Q: What does PBEsol give for Ti2InB (P63/mmc)?
A: The intrinsic resistivity at 300 K is 21.9 μΩ-cm.

Task: estimate the MACE-MPA-0+D3(BJ) (machine-learned potential) result for a two-dimensional crystal of MgPbO$_2$ (P4mm, #99) (layer count 4).
Answer: cleavage energy E$_{cl}$ 0.44 J m⁻²

Task: estimate the PET-OMAD-S (machine-learned potential) result for AuCu3-type YPt$_3$.
Answer: min. optical phonon freq. at Γ (imag. as negative) 121.9 cm⁻¹

Q: What does r²SCAN give for rubidium aluminum tungstate (P$\bar{3}$m1, #164)?
A: The density ρ is 5.01 g/cc, the signed distance to the hull of all other phases (positive above) is 14 meV per atom and the cohesive energy is 6.14 eV per atom.

Task: estimate the r²SCAN result for NaCuS$_2$ (P4/nmm, #129).
Answer: density ρ 3.18 g/cc, signed distance to the hull of all other phases (positive above) 128 meV per atom and cohesive energy 3.26 eV per atom

Q: What does HSE06 give for Li$_2$Au$_4$S$_3$ (I$\bar{4}$2m, #121)?
A: The calculated band-gap energy is 1.89 eV.

Task: estimate the r2SCAN+rVV10 result for BaSrPdHg (F-43m).
Answer: atomic volume 29.6 Å3/atom

Task: estimate the PET-OMAD-S (machine-learned potential) result for Ga$_2$AlAs$_3$ (I$\bar{4}$m2, #119).
Answer: atomic volume 22.8 Å3/atom

Q: What does PBE+D3(BJ) give for Hg$_6$ZnSeTe$_6$ (R3m, #160) (+2% strain applied along the [0001] axis)?
A: The calculated band-gap energy is 0.00 eV.

Task: estimate the r²SCAN result for PaRu$_2$Ga (Fm$\bar{3}$m, #225).
Answer: density ρ 12.23 g/cc, cohesive energy 5.98 eV per atom and DOS at the Fermi level 0.377 per eV per atom

Q: What does r²SCAN give for Dy$_5$S$_7$ (C2/m, #12)?
A: The plasma energy (minimum over polarisation directions) is 0.98 eV, the solar absorption efficiency of a flat surface is 77 %, the daylight transmittance at a film thickness of 200 nm is 33 % and the median-to-maximum ratio of the plasma frequencies along the three principal axes is 0.46.

Q: What does HSE06 give for wurtsalt ZnZrN$_2$?
A: The atomic volume is 12.2 Å3/atom.

Q: What does r²SCAN give for Pb2Pd(SeO3)2Cl2 (P21/c)?
A: The E$_{form}$ is -1.04 eV per atom.

Task: estimate the PBE+D3(BJ) result for an isolated sheet of S1 Sb2 Se1 Te1 (bilayer, 0° twist, Te atop Se).
Answer: bilayer E$_{bind}$ per unit area 0.407 J m⁻²

Q: What does vdW-DF-C09 give for lanthanum scandate (P$\bar{6}$m2, #187) (pressure: 1.5 GPa)?
A: The atomic volume is 18.2 Å3/atom.
In the lab, LaScO3 (Pnma) at ambient pressure shows a volume of 13.31 Å³/atom (diffraction).

Task: estimate the MACE-MPA-0 (machine-learned potential) result for MoAu (Pm$\bar{3}$m, #221).
Answer: ΔH$_{mix}$ from the Im$\bar{3}$m end members Mo and Au 561.5 meV per atom

Q: What does r²SCAN give for LiScU2O8 (C2/m)?
A: The E$_{form}$ is -3.27 eV per atom.

Q: What does r2SCAN+D4 give for AlI$_2$Br (C2/m, #12)?
A: The density ρ is 3.65 g/cc.

Q: What does r2SCAN+U give for CuCrF$_6$ (R$\bar{3}$, #148)?
A: The E$_{form}$ is -2.38 eV per atom.

Q: What does PBE give for K$_3$OCl (R$\bar{3}$c, #167)?
A: The calculated direct gap E$_g$^dir is 1.10 eV.

Task: estimate the WC result for iridium (pressure: 4 GPa).
Answer: average DOS within approximately ±0.2 eV of the Fermi level 0.897 states/eV per atom and average Fermi velocity 8.010 10⁵ m/s

Q: What does HSE06, with the vacuum from r2SCAN give for a (11$\bar{2}$0)-oriented surface of Mg$_2$AlTaO$_6$ (R3, #146) (against: InP)?
A: The surface ionization energy I from DFT-HSE06 is 8.53 eV and the surface HSE06 electron affinity is 2.30 eV.

Task: estimate the HSE06 result for PbF2 (P21/m).
Answer: calculated direct gap E$_g$^dir 5.65 eV, density ρ 7.34 g/cc and signed distance to the hull of all other phases (positive above) 39 meV per atom
Experimentally, PbF2 (CaF2 type, Fm-3m) has a band gap of 5.0 eV (approximate). Experimentally, PbF2 (phase not stated) has a density of 8.24 g/cm³ (298 K).

Task: estimate the PET-OMAD-S (machine-learned potential) result for Y$_4$SeS$_3$ (Pm$\bar{3}$m, #221).
Answer: bulk modulus B$_0$ 93 GPa

Q: What does r2SCAN, from the optical spectrum give for CaPtSi (P213)?
A: The plasma frequency of the Drude term is 2.87 eV.

Q: What does r²SCAN give for RbMoAsO$_6$ (Ima2, #46)?
A: The E$_{form}$ is -1.86 eV per atom.

Q: What does MACE-MPA-0 (machine-learned potential) give for TiTaCSi (R3m)?
A: The shear modulus (VRH average) is 60.47 GPa, the Hill Young's modulus E$_H$ is 161.7 GPa, the elastic stiffness constant C$_{11}$ is 291.1 GPa, the elastic stiffness constant C$_{12}$ is 137.0 GPa, the elastic stiffness constant C$_{13}$ is 121.0 GPa and the elastic stiffness constant C$_{33}$ is 190.9 GPa.

Q: What does HSE06 give for LiYO2 (R-3m)?
A: The calculated band-gap energy is 6.06 eV.

Q: What does PBEsol give for ThPtAl (P-62m)?
A: The intrinsic resistivity at 300 K is 43.7 μΩ-cm.

Task: estimate the GW (G0W0 from r2SCAN) result for sodium tantalate (R3c, #161).
Answer: calculated band-gap energy 4.86 eV
In the lab, NaTaO3 (orthorhombic, Pnma) shows a band gap of 4.1 eV (direct).

Q: What does r2SCAN+rVV10 give for HgICl (Pmc2$_1$, #26)?
A: The density ρ is 6.10 g/cc, the signed distance to the hull of all other phases (positive above) is 41 meV per atom and the cohesive energy is 1.72 eV per atom.

Q: What does r2SCAN+rVV10 give for Rb$_2$Mn$_3$SnAs$_4$ (Cm, #8)?
A: The energy change from FM to the most stable non-FM ordering is -336 meV per magnetic atom.